DFT results

r2SCAN+rVV10 run on Ca2La2Cu4O9 (space group No. 12) finished: crystallographic density Dx = 5.79 g cm⁻³, energy relative to competing phases = 33 meV atom⁻¹, cohesive energy = 5.48 eV/atom
r²SCAN run on L10 TiGa finished: ρ0λ within the basal plane = 8.992 10⁻¹⁶ Ω m², ρλ product along [001] = 12.44 10⁻¹⁶ Ω m²
r²SCAN run on CrFe2AlGe2 (space group No. 65) finished: computed bandgap energy = 0.00 eV
PBEsol with the coupling to phonons run on LiTc3Pd2 (space group No. 187) finished: electronic heat capacity coefficient γel = 24.72 mJ/(mol K²)
r2SCAN, quasi-harmonic to first order run on Ca2ErGa3 (space group No. 63) finished: mean linear thermal expansion coefficient at room temperature from r2SCAN = 15.4 ×10⁻⁶ K⁻¹, mean linear CTE (300–1000 K, r2SCAN) = 16.1 ×10⁻⁶ K⁻¹, Grüneisen γ (300 K, r²SCAN) = 1.35, (∂P/∂T)_V at room temperature (r2SCAN) = 2.20 MPa/K
GGA-PBEsol run on GaBPSb (space group No. 156) finished: formation energy = -0.02 eV/atom
r2SCAN+U run on NaCo2MnO6 (space group No. 1) finished: site magnetic moment (max.) = 2.63 μ_B, magnetization = 0.20 T, lowest energy among non-FM spin configurations, referenced to FM = -6 meV per magnetic atom
GGA-PBE run on K2ZnZrO4 (space group F-43m) finished: directionally averaged hole effective mass (harmonic mean) = 3.247 mₑ
r2SCAN+D4 run on SbAsF8 (space group No. 1) finished: computed minimum direct band gap = 4.92 eV
GGA-PBE run on Cr3N2 (space group No. 139) finished: atomic volume = 9.3 Å³ per atom
r2SCAN+rVV10 run on Li2AuTaTe4 (space group I222) finished: exfoliation energy = 17.7 meV/Å²
r2SCAN+rVV10 run on Cs2Na2BaSb2 (space group R-3m) finished: crystallographic density Dx = 4.18 g cm⁻³, energy relative to competing phases = 23 meV atom⁻¹, cohesive energy = 2.43 eV/atom
r2SCAN+rVV10 run on PbIn2Se4 (space group Cccm) finished: crystallographic density Dx = 6.28 g cm⁻³, energy relative to competing phases = 15 meV atom⁻¹, cohesive energy = 3.41 eV/atom
r²SCAN run on 2H-BaCoO3 (space group No. 194) finished: crystallographic density Dx = 6.22 g cm⁻³, energy relative to competing phases = -61 meV atom⁻¹, cohesive energy = 5.11 eV/atom, electronic DOS g(EF) = 0.50 per eV per atom; vs expt.: density 6.1 g/cm³ (BaNiO3 type)
r²SCAN run on SrAcVTcO6 (space group No. 12) finished: site magnetic moment (max.) = 1.54 μ_B, magnetization = 0.00 T, lowest energy among non-FM spin configurations, referenced to FM = -162 meV per magnetic atom
non-SCC DFTB (tight binding) run on beta-cristobalite SiO2 (space group No. 122), -4.5% equibiaxial strain in (110), other strain components zero finished: strain energy per atom = 18.73 meV atom⁻¹, mean in-plane stress σ∥ (positive = tensile) = -5.006 GPa
r2SCAN+rVV10 run on Pb2PtI6 (space group No. 14) finished: crystallographic density Dx = 6.37 g cm⁻³, energy relative to competing phases = 73 meV atom⁻¹, cohesive energy = 2.81 eV/atom
MACE-MPA-0+D3(BJ) (machine-learned potential) run on rock-salt SrS finished: Voigt–Reuss–Hill shear modulus = 35.47 GPa, isotropic Young's modulus in the Voigt–Reuss–Hill (VRH) scheme = 86.98 GPa, elastic stiffness constant C11 = 123.3 GPa, elastic stiffness constant C12 = 17.75 GPa, elastic stiffness constant C44 = 27.06 GPa, isotropic Poisson ratio (VRH) = 0.226
HSE06 run on NaCdAs (space group No. 62) finished: computed bandgap energy = 0.23 eV
r2SCAN+rVV10 run on AuBr3 (space group No. 14) finished: crystallographic density Dx = 6.02 g cm⁻³, cohesive energy = 2.23 eV/atom
HSE06 run on Ag2SeO4 (space group No. 70) finished: atomic volume = 15.3 Å³ per atom; vs expt.: volume 14.60 Å³/atom (diffraction)
GGA-PBE run on YSc6Rh2 (space group No. 15) finished: atomic volume = 22.8 Å³ per atom
r2SCAN+rVV10 run on Ca3Pb (space group Pm-3m) finished: atomic volume = 31.5 Å³ per atom
r²SCAN run on TbPo (space group No. 187) (remark: 4f moments left out) finished: site magnetic moment (max.) = 0.32 μ_B, magnetization = 0.15 T, magnitude of the spin polarisation P at the Fermi energy = 17 %, lowest energy among non-FM spin configurations, referenced to FM = 9.1 meV per magnetic atom
r²SCAN run on SmIrSi (space group No. 62) finished: formation energy = -1.06 eV/atom
r2SCAN+D3(BJ) run on Bi2Sb4Se6Te3 (space group No. 12) finished: computed lowest direct band-gap energy E_dir = 0.632 eV
PBEsol+DMFT at 600 K with a fixed double counting run on GeV5O12 (space group No. 65), double counting: fixed, kelvin: 600 finished: percentage of magnetic-ion-derived states at the poorer edge of the DMFT gap Eg, reported as 0 if Eg is zero or set by a wide band = 0.0 %
r²SCAN run on Rb2ZnGeO4 (space group No. 7) finished: atomic volume = 16.5 Å³ per atom
GGA-PBEsol run on Fe3Co (space group No. 123), Mn_Co defect, x_Mn = 25% finished: a = 3.951 Å, lattice parameter c = 2.794 Å, average bond length at the dopant site (8 nearest neighbors) = 2.414 Å, relative change in volume per atom = -0.631 %
r2SCAN+U run on K3V4F13 (space group No. 139) finished: crystallographic density Dx = 3.60 g cm⁻³, energy relative to competing phases = 60 meV atom⁻¹
PBEsol0 run on TiSiC2 (space group P-4m2) finished: computed lowest direct band-gap energy E_dir = 2.261 eV
r2SCAN+rVV10 run on Ti3Pt (space group No. 223) (remark: the magnetic order is undecided) finished: net magnetic moment μ = 0.12 Bohr magnetons per atom